{"compound": "Pd5Al3", "space_group": "Cmmm", "method": "DFT (r2SCAN)", "lattice constant a [Å]": 7.212, "lattice constant b [Å]": 8.052, "lattice constant c [Å]": 3.950, "density [g/cm³]": 8.876, "mean distance to the nearest neighbour [Å]": 2.593, "lab value": "Pd5Al3 (Pbam): density 9.073 g/cm³ (X-ray)"}
{"compound": "HfTiPt3Ni3", "space_group": "Fmmm, orthorhombic", "system": "at p = 3 GPa", "method": "DFT (r2SCAN)", "lattice constant a [Å]": 7.539, "lattice constant b [Å]": 7.677, "lattice constant c [Å]": 15.15, "density [g/cm³]": 14.96, "mean distance to the nearest neighbour [Å]": 2.624, "shortest distance from Ni to its first shell of neighbours [Å]": 2.610}
{"compound": "nickel diselenide", "space_group": "I4_1/amd, tetragonal", "system": "Sn_Ni defect, on 1 of 8 sublattice sites", "method": "DFT (PBEsol)", "lattice constant a [Å]": 7.035, "lattice constant c [Å]": 9.780, "mean distance from the doped site to its 6 nearest neighbours [Å]": 2.679, "change in volume per atom [%]": 5.358}
{"compound": "Ca6InGaO2", "space_group": "Fm-3m", "system": "at 2 GPa", "method": "DFT (r2SCAN)", "lattice constant a [Å]": 9.523, "density [g/cm³]": 3.515, "mean distance to the nearest neighbour [Å]": 2.578, "shortest distance from Ca to its first shell of neighbours [Å]": 2.381, "longest distance from Ca to its first shell of neighbours [Å]": 2.381, "change in volume [%]": -3.325}
{"compound": "Co4Pt4Ni", "space_group": "I4/mmm, tetragonal", "method": "DFT (PBEsol)", "lattice constant a [Å]": 7.923, "lattice constant c [Å]": 3.638, "density [g/cm³]": 15.63, "mean distance to the nearest neighbour [Å]": 2.521}
{"compound": "Ba2TiSnO6", "space_group": "Pmm2", "system": "P substituting for O (site 1 of 5), 1 in 24", "method": "hybrid DFT (HSE06)", "lattice constant a [Å]": 4.071, "lattice constant b [Å]": 8.058, "lattice constant c [Å]": 4.238, "mean distance from the doped site to its nearest neighbour [Å]": 2.322, "change in volume per atom [%]": 3.379}
{"compound": "LuCuO2", "space_group": "R-3m, rhombohedral", "system": "-0.8% [1-100] uniaxial strain", "method": "hybrid DFT (HSE06)", "lattice constant a [Å]": 3.432, "lattice constant c [Å]": 17.22, "density [g/cm³]": 7.634, "mean distance to the nearest neighbour [Å]": 1.931, "shortest distance from Cu to its first shell of neighbours [Å]": 1.829, "longest distance from Cu to its first shell of neighbours [Å]": 1.829}
{"compound": "MgV2O4", "space_group": "Cmcm, orthorhombic", "system": "FM state", "method": "DFT (r2SCAN)", "lattice constant a [Å]": 2.831, "lattice constant b [Å]": 9.597, "lattice constant c [Å]": 9.848, "density [g/cm³]": 4.722, "mean distance to the nearest neighbour [Å]": 1.991, "lab value": "MgV2O4 (magnesiocoulsonite, spinel, Fd-3m): density 4.31 g/cm³ (natural mineral)"}
{"compound": "Cu2CdGeS2Te2", "space_group": "Fmm2", "method": "DFT (r2SCAN)", "lattice constant a [Å]": 8.243, "lattice constant b [Å]": 8.293, "lattice constant c [Å]": 11.22, "density [g/cm³]": 5.468, "mean distance to the nearest neighbour [Å]": 2.416}
{"compound": "HfNbRh6", "space_group": "P-6m2, hexagonal", "system": "Ru_Rh defect (site 2 of 2), on 1 of 18 sublattice sites", "method": "DFT (r2SCAN)", "lattice constant a [Å]": 5.557, "lattice constant c [Å]": 4.427, "mean distance from the doped site to its 12 nearest neighbours [Å]": 2.747, "change in volume per atom [%]": 0.062}
{"compound": "ordered Sn0.5Si0.5O2", "space_group": "I-4, tetragonal", "method": "hybrid DFT (HSE06)", "lattice constant a [Å]": 5.314, "lattice constant c [Å]": 7.821, "density [g/cm³]": 3.170, "mean distance to the nearest neighbour [Å]": 1.672}
{"compound": "GST-124", "space_group": "R3m, rhombohedral", "system": "Ag_Sb defect (site 2 of 2), on 1 of 8 sublattice sites", "method": "r2SCAN+rVV10", "lattice constant a [Å]": 4.182, "lattice constant c [Å]": 42.38, "mean distance from the doped site to its 6 nearest neighbours [Å]": 3.009, "change in volume per atom [%]": -3.089}
{"compound": "GeSeTe", "space_group": "Immm, orthorhombic", "system": "at p = 4.5 GPa", "method": "r2SCAN+D3(BJ)", "lattice constant a [Å]": 3.643, "lattice constant b [Å]": 7.380, "lattice constant c [Å]": 11.97, "density [g/cm³]": 5.764, "mean distance to the nearest neighbour [Å]": 2.445, "shortest distance from Te to its first shell of neighbours [Å]": 2.569, "lab value": "GeSeTe (β) at ambient pressure: density 5.2 g/cm³ (after shock compression)"}
{"compound": "trithorium tetraphosphide", "space_group": "I-43d, cubic", "system": "Si_P defect, on 1 of 16 sublattice sites", "method": "DFT (r2SCAN)", "lattice constant a [Å]": 8.683, "mean distance from the doped site to its 9 nearest neighbours [Å]": 3.090, "change in volume per atom [%]": 0.284}
{"compound": "barium zinc oxysulfide", "space_group": "Cmcm, orthorhombic", "method": "LAK", "lattice constant a [Å]": 3.993, "lattice constant b [Å]": 13.105, "lattice constant c [Å]": 6.213, "lab value": "a = 3.962, b = 12.854, c = 6.117 Å (240 K, diffraction, on the paper's own axes)"}
{"compound": "A15 V3Ga", "space_group": "Pm-3n", "method": "OFR2", "lattice constant a [Å]": 4.744, "lab value": "a = 4.82 Å (powder)"}